Simulation summary

crystal & space group & case & theory & remark & top optical phonon [cm-1] & measured \\
\hline
Sr2CaBiN & P4/mmm & - & r2SCAN+rVV10 & without LO-TO splitting & 277 & - \\
BaCaSb & P4/nmm & - & MACE-MPA-0 (machine-learned potential) & without LO-TO splitting & 167 & - \\
NbVN2 & Pmm2 & - & SevenNet-0 (machine-learned potential) & without LO-TO splitting & 530 & - \\
gamma''-NbNi3 & I4/mmm & -0.5% axial strain in the [110] direction & PET-OMat-S (machine-learned potential) & without LO-TO splitting & 239 & - \\
LiInTe2 & P-3m1 & +1.5% uniaxial strain along [11-20], other dimensions held & DFT-LDA & without LO-TO splitting & 254 & - \\
Ga2Sb2TeS3Se2 & P1 & - & DFT (PBEsol) & without LO-TO splitting & 341 & - \\
CaAgPO4 & Cmcm & - & DFT (r2SCAN) & without LO-TO splitting & 1076 & - \\
BiMg2ZrO6 & R3 & - & DFT (r2SCAN) & without LO-TO splitting & 637 & - \\
BaSiTeO6 & P-6c2 & - & vdW-DF2 & without LO-TO splitting & 728 & - \\
ferroelastic lead(II) phosphate & - & - & r2SCAN+rVV10 & without LO-TO splitting & 1058 & - \\
RbLiWO4 & I-4 & - & r2SCAN+D3(BJ)-ATM & without LO-TO splitting & 964 & - \\
NiCu3Al4 & P4/mmm & - & hybrid DFT (HSE06) & without LO-TO splitting & 350 & - \\
Ba3In2O6 & I4/mmm & (110) plane strained biaxially by -2% & DFT (PBEsol) & without LO-TO splitting & 588 & - \\
K2MgH3F & Immm & - & PET-MAD-S 1.6+D3(BJ) (machine-learned potential) & without LO-TO splitting & 1245 & - \\
Cs2Pb2I2Cl3Br & Amm2 & +1.8% shear strain between [100] and [001] & DFT-LDA & without LO-TO splitting & 226 & - \\
SnGe5 & Imm2 & - & DFT (PBEsol) & without LO-TO splitting & 277 & - \\
MgNiO2 & I41/amd & (001) plane strained biaxially by -1% & hybrid DFT (HSE06) & not the ground state; without LO-TO splitting & 507 & - \\
Na2BiOF5 & I4mm & - & SevenNet-0 (machine-learned potential) & without LO-TO splitting & 621 & - \\
C17H22B10 & P-1 & external pressure of 1.5 GPa & r2SCAN+D3(BJ) & without LO-TO splitting & 3244 & - \\
CdCu2O3 & Cmmm & - & MACE-MPA-0 (machine-learned potential) & without LO-TO splitting & 521 & - \\
YAu2Si2 & I4/mmm & - & DFT (r2SCAN) & without LO-TO splitting & 483 & - \\
Fe3B2 & P4/mbm & - & PET-OMat-S (machine-learned potential) & without LO-TO splitting & 671 & - \\
Mg2Zr3O8 & C2/m & - & PBE0 & without LO-TO splitting & 676 & - \\
L12 VRh3 & - & +1.2% axial strain in the [001] direction & DFT (PBEsol) & without LO-TO splitting & 233 & - \\
C12H4F4Cl2O2 & P-1 & - & rVV10 & without LO-TO splitting & 3133 & - \\
Sc2SiTe & R-3m & (10-10) plane strained biaxially by -1% & DFT (r2SCAN) & without LO-TO splitting & 319 & - \\
TiPt2 & Cmcm & - & EAM (force field) & without LO-TO splitting & 261 & - \\
La2FeO5 & Pnma & - & r2SCAN+U & has imaginary modes; without LO-TO splitting & 717 & - \\
wurtzite indium(III) arsenide & - & +1.6% axial strain in the [0001] direction & vdW-DF2 & without LO-TO splitting & 183 & InAs (P63mc): highest zone-centre phonon = 217.2 cm⁻¹ (nanostructure, 78 K, Raman scattering) \\
hexagonal cesium vanadium trichloride & - & - & DFT (PBEsol) & not the ground state; without LO-TO splitting & 328 & - \\
Zr6Ru5Pd & Immm & - & PET-MAD-S 1.6 (machine-learned potential) & without LO-TO splitting & 220 & - \\
cesium hexaiodostannate double perovskite & - & - & r2SCANh & without LO-TO splitting & 162 & - \\